Calculated properties

Ir7La4Ge6 [No. 229] was studied in DFT (r2SCAN), where its Ge quadrupolar coupling constant C_Q (absolute value) equals 17.7 MHz and its highest pure quadrupole resonance frequency of germanium equals 2.95 MHz.
CrBiCl6 [No. 5] was studied in DD-RSH-CAM, where its maximum site-projected spin moment equals 3.036 Bohr magnetons.
Within DFT (r2SCAN), cubic lithium bismuthide [No. 225] is found to have a shear modulus G of 23.7 GPa and a modulus of elasticity in tension of 56.1 GPa.
Within PET-MAD-S 1.6 (machine-learned potential), RuLaAs2 [No. 166] is found to have a minimum optical phonon frequency ω_min at the Γ point (imaginary modes negative) of 96.37 cm⁻¹.
Within r²SCAN+U, FePbAg2F8 [No. 10] is found to have an enthalpy of formation of -2.02 eV atom⁻¹.
Within DFT (r2SCAN), Cu2Sr4BaN4 [No. 130] is found to have an E above hull of 7 meV/atom, a cohesive energy of the solid of 3.90 eV atom⁻¹ and a volumetric mass density of 4.63 g/cm³.
Within DFT (r2SCAN), CdAuCuGeS3Te [No. 1] is found to have a minimum optical phonon frequency ω_min at the Γ point (imaginary modes negative) of 37.10 cm⁻¹.
Within r²SCAN with HSE06 band edges, a chlorine-for-oxygen substitution in BiLaO4 [No. 15] (Wyckoff site 8f, x = 0.16, y = 0.29, z = 0.66, chemical potentials fixed by the decomposition phases) (remark: further charges may be stable) is found to have an energy of formation for net charge +1 with the electron chemical potential at the VBM of 0.47 eV and an energy of formation for net charge -1 with the electron chemical potential at the VBM of 4.89 eV.
Within DFT (r2SCAN), scheelite-type OsKO4 is found to have a splitting between the top valence band and the next same-spin band of 2.95 eV.
GeTeSe [No. 1] was studied in r²SCAN+rVV10 and r²SCAN (remark: signs depend on the cell's orientation), where its piezoelectric coefficient e21 equals -0.19 C/m², its piezoelectric coefficient e22 equals -0.30 C/m², its piezoelectric coefficient e23 equals -0.19 C/m², its piezoelectric coefficient e24 equals 0.11 C/m², its piezoelectric coefficient e25 equals -0.21 C/m² and its piezoelectric coefficient e26 equals 0.25 C/m².
In2Mg2Te5 [No. 164] was studied in r²SCAN+rVV10, where its elastic stiffness constant C11 equals 61.0 GPa, its elastic stiffness constant C12 equals 26.0 GPa, its elastic stiffness constant C13 equals 13.7 GPa, its elastic stiffness constant C33 equals 47.4 GPa, its elastic stiffness constant C44 equals 11.0 GPa and its elastic stiffness constant C14 equals 2.7 GPa.
ZnPtHfMg [No. 216] was studied in MACE-MPA-0 (machine-learned potential), where its speed of sound (longitudinal, polycrystalline) equals 4.180 km/s, its polycrystalline transverse sound velocity equals 2.186 km/s and its θ_D from elastic constants equals 281.7 K.
Within DFT (r2SCAN), LaAuGe [P63mc] is found to have a density of states at the Fermi energy of 0.19 per eV per atom.
cubic GaAs (111)A covered by trigonal Li2CeP2 (0001), fit 2 was studied in r²SCAN+rVV10, where its ideal work of separation equals 1.01 J/m2, its smallest cross-interface atomic separation equals 2.51 Å and its interface dipole (ID) equals -1.83 eV.
Within r²SCAN+rVV10, PuCuBr5 [No. 15] is found to have an E above hull of 89 meV/atom, a cohesive energy of the solid of 3.38 eV atom⁻¹, a volumetric mass density of 5.08 g/cm³ and a ΔH_f (incl. SOC) of -1.201 eV atom⁻¹.
Within DFT (r2SCAN), the (11-23) face of lead fluorosilicate (PbSiF6) [No. 148] is found to have a surface energy of 0.34 J/m2.
Sr2MgZrS5 [Cmc21] was studied in DFT (r2SCAN) (remark: signs depend on the cell's orientation), where its Pockels tensor component r51 equals 4.60 pm/V, its Pockels tensor component r33 equals 2.63 pm/V, its Pockels tensor component r23 equals 1.48 pm/V, its Pockels tensor component r13 equals 0.84 pm/V and its Pockels tensor component r42 equals 0.20 pm/V.
β-CrRbCl3 [No. 12] was studied in rev-vdW-DF2, where its total magnetic moment per atom equals 0.80 Bohr magnetons per atom.
Within G₀W₀@r²SCAN, V2SrO5 [No. 59] (start: r²SCAN) is found to have a r2SCAN+G0W0 band gap of 2.55 eV, a minimum spin-conserving direct band gap (r2SCAN+G0W0) of 2.60 eV, an energy separation between spin-up and spin-down conduction band edges from one-shot GW on r2SCAN of 0.00 eV and an exchange splitting of the valence band maximum from G₀W₀ on top of r²SCAN of 0.00 eV.
Within r²SCAN+rVV10, beta-selenium dioxide [No. 26] is found to have an electron DOS effective mass of 3.1 m0, a 300 K effective density of conduction-band states N_C of 1.4e+20 cm⁻³, an energy offset of the second conduction band from the first of 0.00 eV, a valence-band hole effective mass of 2.8 m0, a hole DOS mass m_dh of 2.9 m0 and a VB effective density of states at 300 K of 1.3e+20 cm⁻³.
Within DFT (r2SCAN), copper(I) tetracyanoborate (CuBC4N4) [No. 215] is found to have a single-particle level of the hole polaron measured from the VBM of 0.80 eV and a self-trapped hole (STH) binding energy of 0.276 eV.
thulium borate (TmBO3) [No. 40] was studied in DFT (r2SCAN), where its bulk modulus B_0 equals 131 GPa.
Within r²SCAN+rVV10, C6H7ClO3 [No. 62] is found to have a cell volume per atom of 9.9 A^3/atom. Experimentally, C6H7ClO3 (Pnma) has a volume of 10.50 Å³/atom (213 K, diffraction).
Within DFT (r2SCAN), Pd7GeAs2 [No. 139] is found to have an ε_2^inter(3 eV) of 11 and an ε_2^inter(5 eV) of 6.2.